Simulation summary

crystal & symmetry & system & method & remark & result & measured \\
\hline
AlY$_2$Ge$_6$ & No. 12 & - & r2SCAN & - & Y-4d N(E$_F$) per eV per Y atom 0.40; Al-3p N(E$_F$) per eV per Al atom 0.065; Ge-4s N(E$_F$) per eV per Ge atom 0.046; Ge-4p N(E$_F$) per eV per Ge atom 0.17 & - \\
bixbyite alumina & - & - & r2SCAN & - & lowest optical phonon frequency at Γ (imaginary shown as negative) 246.6 cm-1 & - \\
AlSiO$_3$ & No. 162 & - & r²SCAN+rVV10 & - & net spin moment 0.00 μB/atom & - \\
BiSc$_4$Te$_4$ & No. 12 & - & vdW-DF-cx & doubtful: it includes the strain energy of another functional's geometry & E$_f$ -1.17 eV per atom & - \\
RhCrV$_6$ & No. 65 & - & r2SCAN & - & average volume per atom 13.0 Å^3/atom & - \\
PbGe$_2$Si$_2$ & No. 160 & with the lattice vectors of SnGe$_2$Si$_2$ & optB86b-vdW & - & density of states N(E) averaged over approximately E$_F$ ± 0.2 eV 0.073 states/eV per atom & - \\
I4/mcm Co2B(211) on Pm-3m LuMg(100) & - & - & r²SCAN+rVV10 & - & W$_{sep}$ 3.93 J/m²; smallest cross-interface atomic separation 2.52 Å; work function difference (Co$_2$B minus LuMg) 1.71 eV & - \\
ZrS2 & P63mc & - & r²SCAN+rVV10 & without LO-TO splitting & highest Γ-point phonon frequency 352 cm-1 & ZrS2 (1T trigonal, P-3m1): highest zone-centre phonon 334 cm⁻¹ (300 K, micro-Raman spectroscopy) \\
K3Li2PtF9 & P-3m1 & - & r2SCAN & - & cohesive energy per atom with spin-orbit coupling (SOC) 3.90 eV per atom & - \\
RbAg$_2$AsS$_4$ & I222 & - & r²SCAN+rVV10 & - & m$_h$* along a 0.42 m₀; effective hole mass parallel to b 0.47 m₀; m*$_h$,∥c 0.68 m₀ & - \\
Sr$_2$TiO$_4$(001)/Ga$_2$AsP(001) [zincblende (100)] & - & - & r²SCAN+rVV10 & - & W$_{sep}$ 1.23 J/m²; smallest cross-interface atomic separation 1.89 Å; interface dipole -3.11 eV & - \\
VCa$_2$NaF$_8$ & No. 65 & - & r²SCAN + spin-orbit coupling & - & spin magnetization μ₀M 0.13 T & - \\